DFT results

1. Y2CoRu3 (R-3m): r2SCAN calculated band gap 0.00 eV
2. Ca2Ir2Si (calcium iridium silicide) (C2/c, monoclinic), holes: HSE06 with spin–orbit coupling Seebeck coefficient at 900 K (doping 1e+18 per cm³) -10 μV/K, Seebeck coefficient at 900 K (doping 1e+19 per cm³) -10 μV/K, Seebeck coefficient at 900 K (doping 1e+20 per cm³) -10 μV/K, Seebeck coefficient at 900 K (doping 1e+21 per cm³) -8 μV/K
3. SrAg2S2 (P-3m1), (10-11) surface, ending in Ag over S: r2SCAN filled surface states above valence top 0.14 eV, tensile surface stress averaged over directions 0.3 N/m
4. Li13In3 (Fd-3m): r2SCAN bulk modulus 23 GPa
5. SrMo2O4 (strontium molybdenum oxide) (P21/m, monoclinic): r2SCAN volume 15.3 Å³ per atom
6. NbOBr2, sheet: PBEsol electron affinity 4.83 eV
7. CsRuV2O8 (C2/m): r2SCAN magnetic moment 0.00 μB per atom
8. La2GeN (Cmcm): r2SCAN resistivity times mean free path along worst axis 83.8 ×10⁻¹⁶ Ω m²
9. FrCuNiF6 (francium copper nickel fluoride) (Imma, orthorhombic): r2SCAN+U calculated band gap with spin-orbit coupling 0.00 eV
10. Tl2PbCu(NO2)6 (Fmmm, orthorhombic): r2SCAN elastic constant (C44) 8.9 GPa, elastic constant (C55) 8.0 GPa, elastic constant (C66) 12.2 GPa
11. hexagonal Laves phase YOs2: BLYP formation energy -0.44 eV per atom; vs expt.: formation enthalpy -74.4 kJ/mol (powder, direct synthesis calorimetry at 1473 K)
12. MnSc2TiO6 (manganese scandium titanium oxide) (P21/c, monoclinic): r2SCAN+U energy above hull 74 meV/atom, density 4.42 g/cm³
13. K2U3O8(IO3)4(011) slab (P-1, triclinic), top layer K, then O, from the bulk band edges: r2SCAN surface electron affinity 3.17 eV
14. intermetallic Zn3In5 (P-1, triclinic): r2SCAN volume 22.8 Å³ per atom
15. intermetallic TiAu4 (I4/m, tetragonal): r2SCAN rms displacement along one axis at 0 K (Ti) 0.044 Å, rms displacement along one axis at 0 K (Au) 0.033 Å
16. intermetallic Rh2TiIn (I4/mmm, tetragonal): r2SCAN interband ε2 (0.5 eV) 20, interband ε2 (0.75 eV) 17, interband ε2 (1 eV) 17, interband ε2 (1.25 eV) 18, interband ε2 (1.5 eV) 22, interband ε2 (2 eV) 25